[r2SCAN meta-GGA] CuAg2Zn (P4mm): states at the Fermi level per eV per atom of its element (Cu 3d) = 0.081, states at the Fermi level per eV per atom of its element (Ag 4d) = 0.040, states at the Fermi level per eV per atom of its element (Zn 3d) = 0.006
[r2SCAN meta-GGA] Ti5RhSb2 (101) surface (I4/mcm), 4.6 Å thick film: mean distance to the nearest neighbour = 2.582 Å, distance between the film's outermost nuclei = 3.445 Å, shortest distance between two atoms = 2.383 Å
[r2SCAN meta-GGA] Hf2CS (R3m): interband ε2 (0.5 eV) = 15, interband ε2 (0.75 eV) = 28, interband ε2 (1 eV) = 42, interband ε2 (1.25 eV) = 31, interband ε2 (1.5 eV) = 23, interband ε2 (2 eV) = 14
[r²SCAN+rVV10] MgHg3Cl8 (R-3m): electron mass (in the ab plane) = 0.39 m_e, electron mass (along c) = 0.43 m_e
[DFT (PBEsol)] Ge3HfO8 (Cmmm): calculated band gap = 1.84 eV
[r2SCAN meta-GGA] BN (P42/mnm): volume = 6.2 Å³/atom; vs expt.: BN (F-43m): volume 5.91 Å³/atom (diffraction)
[r2SCAN meta-GGA] Ag3Pd3InSb (Imm2): longest distance from Pd to its first shell of neighbours = 3.394 Å
[r2SCAN meta-GGA] La12Ni6Bi (Im-3): formation energy = -0.33 eV/atom